Computed values

When TiTaMoRh (space group F-43m) is calculated with r2SCAN, the shear modulus is 104 GPa, the Young's modulus is 272 GPa, the Poisson ratio is 0.30, the density is 11.4 g/cm³, the hydrostatic bulk modulus is 228 GPa and the universal anisotropy index is 0.44.
When KSiF5 (space group No. 44) is calculated with r2SCAN, the mean Bader charge (K) is 0.93 e, the mean Bader charge (Si) is 3.40 e and the mean Bader charge (F) is -0.87 e.
When BaHg6 (space group No. 62) is calculated with r2SCAN, the mean Bader basin volume (Ba) is 28.1 Å³ and the mean Bader basin volume (Hg) is 27.7 Å³.
When Ca2BiRhO6 (space group No. 14) is calculated with r2SCAN, the distance to the next valence band is 0.00 eV.
When Sc4Ti3O12 (space group No. 2) is calculated with r2SCAN, the density is 4.20 g/cm³ and the cohesive energy is 6.99 eV/atom.
We ran HSE06 on Ca4BiO(PO4)3 (space group No. 11) and found that its theoretical least direct gap is 5.55 eV, its theoretical band gap with spin-orbit coupling is 4.71 eV and its theoretical least direct gap with spin-orbit coupling is 4.71 eV.
When NiAsO2 (space group No. 1) is calculated with r2SCAN+U, the shear modulus is 36.2 GPa, the Young's modulus is 94.8 GPa, the Poisson ratio is 0.31, the density is 5.13 g/cm³, the hydrostatic bulk modulus is 76.8 GPa and the universal anisotropy index is 0.91.
When BaAg2InSn (space group Imm2) is calculated with r2SCAN+SOC, the volume is 27.3 Å³/atom.
When Sr6Te5 (space group No. 12) is calculated with r2SCAN+rVV10, the energy above hull is 55 meV/atom, the cohesive energy is 4.00 eV/atom, the density is 4.45 g/cm³ and the formation energy with spin-orbit coupling is -1.792 eV/atom.
When InBi (space group P4/nmm) (+0.8% biaxial strain in the (001) plane) is calculated with r2SCAN-L, the volume is 31.9 Å³/atom. Measurements on unstrained InBi (P4/nmm) find a volume of 29.88 Å³/atom (diffraction).
When BaCaMgAu2 (space group No. 119) is calculated with r2SCAN, the wavelength (dip in reflectance) is 660 nm and the reflectance (dip in reflectance) is 63 %.
We ran r2SCAN+SOC on CaLaInSn (space group No. 38) and found that its volume is 31.7 Å³/atom.
We ran r2SCAN on Ba2Pt4Zn3Ga (space group P-4m2) and found that its absorption of a small sphere in water (400 to 700 nm) is 22 μm²/μm³ and its absorption of a small sphere in water (700 to 1350 nm) is 5.3 μm²/μm³.
We ran r2SCAN+rVV10 on BaWO4 (001) [I41/a] on BiSe2 (100) [C2/m] and found that its work of separation is 0.440 J/m², its shortest distance across is 2.38 Å and its interface dipole is -0.922 eV.
When Pr6MoO12 (space group R-3) is calculated with r2SCAN+rVV10 (remark: 4f moments left out), the magnetic moment is 0.00 μB/atom.
We ran HSE06 on CsAgAu2Se2 (space group No. 12) ((001) plane strained biaxially by -0.8%) and found that its theoretical band gap is 2.55 eV.
We ran PBEsol on Mg2SiSe4 (space group No. 164) and found that its volume is 23.0 Å³/atom.
We ran HSE06 on ZnMn4Se8 (space group No. 216) and found that its theoretical band gap is 0.00 eV.
We ran r2SCAN on orthorhombic MgB12C2 and found that its hole Frohlich coupling is 1.08, its hole polaron binding is 36 meV, its hole polaron mass is 1.3 m_e and its mean longitudinal polar phonon is 34 meV.
When V3Al (space group P4/mmm) (-1.6% biaxial strain in the (100) plane) is calculated with r2SCAN-L, the theoretical band gap is 0.00 eV. Measurements on unstrained V3Al (A15, Pm-3n) find a band gap of 0 eV (a metal, no gap).
When UN (space group No. 225) is calculated with BEEF-vdW, the magnetic moment is 0.88 μB/atom.
We ran r2SCAN+rVV10 with HSE06 band edges on a CsO (010) [Immm]/GeS (100) [Pnma] heterostructure and found that its valence offset (film less substrate) is -0.21 eV and its conduction offset (film less substrate) is 1.32 eV.
We ran r2SCAN on Cr4Mn5 (space group No. 139) (remark: elastically unstable) and found that its elastic constant (C11) is 88.4 GPa, its elastic constant (C12) is 116 GPa, its elastic constant (C13) is 45.4 GPa, its elastic constant (C33) is 194 GPa, its elastic constant (C44) is 85.5 GPa and its elastic constant (C66) is 92.5 GPa.
We ran r2SCAN on Mg3SbN (space group No. 164) and found that its bulk modulus is 77 GPa.